Calculated properties

ZrNbSi (P3m1) | DFT-PBE | electronic DOS in a window of about ±0.2 eV centered on the Fermi energy: 0.663 states/eV per atom | avg. Fermi velocity vF: 4.241 10⁵ m/s | polarization-averaged intraband plasma energy: 4.290 eV | unscreened plasma energy in the basal plane: 4.708 eV | c-axis unscreened plasma energy: 3.301 eV | directionally averaged resistivity–mean free path product: 12.68 10⁻¹⁶ Ω m²
GeSi2P4 (I-4) | DFT (r2SCAN) | V/N: 20 Å^3/atom
L12 ScAl3 (Pm-3m) | DFT-PBEsol | room-temperature resistivity: 6 μΩ·cm
Ga3InSb4 (P-43m, cubic) | DFT-PBEsol | bulk modulus K: 49 GPa
Be2SrN2 (I4/mcm, tetragonal) | LAK (remark: doubtful) | direction-averaged hole mass mh (harmonic mean): 2.866 m_0
YOS (P-3m1) | the Bethe-Salpeter equation (on r2SCAN's bands) | Eb^BSE (lowest singlet exciton): 0.375 eV | singlet–triplet exchange splitting of the lowest exciton: 374.3 meV
calcite (CaCO3) | DFT-PBEsol (remark: without LO-TO splitting) | maximum zone-center phonon frequency (no LO-TO splitting): 1432 cm⁻¹; vs measured: CaCO3 (calcite, R-3c): highest zone-centre phonon = 1440 cm⁻¹ (powder, film, micro-Raman)
IrO2 (P42/mnm, tetragonal), +1.6% isotropic strain within the (001) plane | SevenNet-l3i5 (machine-learned potential) | energy relative to the unstrained structure: 6.074 meV per atom | average in-plane stress (tensile positive): 5.385 GPa
D022 Al3Ti, +1.5% isotropic strain within the (001) plane | DFT-PBEsol | V/N: 16 Å^3/atom
cubic BiAgCs2Br6 | hybrid DFT (HSE06) | computed band-gap energy: 2.1 eV; vs measured: band gap = 2.19 eV (double perovskite, earlier high-pressure experiment)
Ta2BaO6 (P-31m, trigonal) | DFT (r2SCAN) | mass per unit volume: 7.01 g/cm^3 | formation energy with respect to competing phases: 16 meV per atom | cohesive energy of the solid: 7.12 eV atom⁻¹; vs measured: Ta2BaO6 (hexagonal, P6/mmm): density = 7.65 g/cm³ (experimental density)
Ni4WTi (C2/m, monoclinic), (100) surface, t_film = 11.7 Å | DFT-PBE | ⟨dNN⟩: 2.541 Å | z_max − z_min of the slab's atomic positions: 10.38 Å | minimum nearest-neighbour distance: 2.534 Å